Simulation summary

[PET-OMAD-S (machine-learned potential)] YPd₂Si₂ (I4/mmm): min. optical phonon freq. at Γ (imag. as negative) = 107.6 1/cm, linear CTE α_avg (300 K) = 11.38 ppm/K, Grüneisen γ(300 K) = 1.981, Cp (300 K) = 116.15 J/(mol K), S(298.15 K) = 153.45 J/(mol K)
[PET-MAD, harmonic, at constant volume, on a structure that the potential relaxed and DFT didn't] TiTaH₄ (I4₁/amd), element: H: constant-volume heat capacity C_V at 298 K (MLIP, harmonic approximation) = 56.4 J/(mol K)
[DFT (LDA)] marcasite-type osmium diphosphide (OsP2) (Pnnm): min. optical phonon freq. at Γ (imag. as negative) = 157.1 1/cm, linear CTE α_avg (300 K) = 4.265 ppm/K, Grüneisen γ(300 K) = 1.243, Cp (300 K) = 61.98 J/(mol K), S(298.15 K) = 60.84 J/(mol K); vs measured: heat capacity = 71.14 J/(mol K) (orthorhombic, 298 K), standard entropy = 20 cal/(mol K) (298 K)
[PET-OMAD-S (machine-learned potential)] AlB2-type yttrium diboride (YB2), at 4 GPa: min. optical phonon freq. at Γ (imag. as negative) = 354.6 1/cm, linear CTE α_avg (300 K) = 4.758 ppm/K, linear thermal expansion coefficient perpendicular to the c axis at room temperature = 4.819 ppm/K, linear thermal expansion coefficient parallel to the c axis at room temperature = 4.634 ppm/K, Grüneisen γ(300 K) = 0.944, Cp (300 K) = 53.40 J/(mol K); vs measured: YB2 (AlB2 type, P6/mmm) at ambient pressure: linear thermal expansion coefficient = 8.5 10⁻⁶/K (along c, 293 to 873 K); YB2 (P6/mmm) at ambient pressure: linear thermal expansion coefficient = 9.4 10⁻⁶/K (along a, 300 to 900 K), linear thermal expansion coefficient = 9.4 10⁻⁶/K (in the basal plane, 300 to 900 K)
[harmonic phonons (r2SCAN+U, with PBEsol+U's Born charges)] Li₂VO₃ (C2/m): high-to-low edge ratio of the lowest vibrational band gap in r2SCAN with a Hubbard U correction (1 if no gap exists) = 1.08, phonon zero-point energy E_ZP from r2SCAN with a Hubbard U correction = 74.0 meV/atom, r2SCAN+U vibrational entropy S_vib at 298 K = 88.8 J/(mol K), harmonic isochoric heat capacity at 298 K from r2SCAN with a Hubbard U correction = 109.8 J/(mol K)
[DFT-PBE] rock salt NaCl: linear CTE α_avg (300 K) = 39.50 ppm/K, Grüneisen γ(300 K) = 1.673, Cp (300 K) = 50.82 J/(mol K), S(298.15 K) = 73.42 J/(mol K); vs measured: linear thermal expansion coefficient = 39.5 10⁻⁶/K (283 K), Grüneisen parameter = 1.55 (at normal volume (V/V0 = 1)), heat capacity = 50.5 J/(mol K) (halite, 300 K), standard entropy = 72.13 J/(mol K) (298.15 K)
[DFT-PBEsol] B2 ruthenium monoaluminide (RuAl): linear CTE α_avg (300 K) = 7.884 ppm/K, Grüneisen γ(300 K) = 1.828, Cp (300 K) = 45.84 J/(mol K), S(298.15 K) = 50.88 J/(mol K)
[self-consistent phonons (a learned potential corrected by PBEsol, on DFT's structure as the potential relaxed it when warm)] Ti₂ZnB₂ (Cmmm), temperature: 300: vibrational entropy at room temperature (SCPH, PBEsol-corrected ML potential) = 85.0 J/(mol K), SCPH phonon stabilisation temperature with an interatomic potential corrected to PBEsol = 0.0 K
[PET-OMAD-S (machine-learned potential)] LiIrAl₂ (Fm-3m): min. optical phonon freq. at Γ (imag. as negative) = 204.1 1/cm, linear CTE α_avg (300 K) = 10.81 ppm/K, Grüneisen γ(300 K) = 1.593, Cp (300 K) = 87.44 J/(mol K), S(298.15 K) = 99.32 J/(mol K)
[a learned potential, harmonic, at constant volume, on a structure that the potential relaxed and DFT didn't] LiCa2IrN2 (Pmmm): constant-volume heat capacity C_V at 298 K (MLIP, harmonic approximation) = 121.8 J/(mol K)
[DFT-PBEsol] rock salt burnt lime (CaO), at 4 GPa: linear CTE α_avg (300 K) = 9.837 ppm/K, Grüneisen γ(300 K) = 1.496, Cp (300 K) = 42.06 J/(mol K), S(298.15 K) = 38.20 J/(mol K); vs measured: CaO (Fm-3m) at ambient pressure: linear thermal expansion coefficient = 13 10⁻⁶/K (ceramic, 293 to 1273 K), Grüneisen parameter = 1.31; CaO (lime, Fm-3m) at ambient pressure: heat capacity = 42.8 J/(mol K) (298 K), standard entropy = 38.1 J/(mol K) (298.15 K)
[PET-MAD, harmonic, on a structure that the potential relaxed and DFT didn't] Th6Pd5Au3 (R3): upper-to-lower edge frequency ratio of the lowest phonon band gap (machine-learning potential, 1 if no gap) = 1, vibrational zero-point energy calculated with a machine learning force field = 14.9 meV/atom, harmonic lattice entropy at 298 K from ML force field phonons = 717 J/(mol K)